| Crystal | Space group | Functional | Spin magnetisation [T] | expt. |
|---|---|---|---|---|
| TiNi14Cu | P4/mmm | r2SCAN + SOC | 0.53 | - |
| ScZrFeCu | F-43m | r2SCAN + SOC | 0.12 | - |
| CaZn<sub>2</sub>MnF<sub>8</sub> | I-4 | r2SCAN + SOC | 0.40 | - |
| Fe3Ni3Pd2 | Pmmm | r2SCAN + SOC | 1.44 | - |
| Fe<sub>2</sub>Co<sub>3</sub>Ir<sub>4</sub> | C2/m | r2SCAN + SOC | 1.27 | - |
| NiIr<sub>4</sub>CuGa<sub>2</sub> | P4/mmm | r2SCAN + SOC | 0.24 | - |
| SrCoF<sub>6</sub> | R-3 | r2SCAN + SOC | 0.11 | - |
| Fe<sub>5</sub>B<sub>2</sub>P | I4/mcm | r2SCAN + SOC | 1.66 | net moment = 1.07 μB/atom (with about 12% of the phosphorus replaced by boron, at 2 K, by magnetometry, on a single crystal) |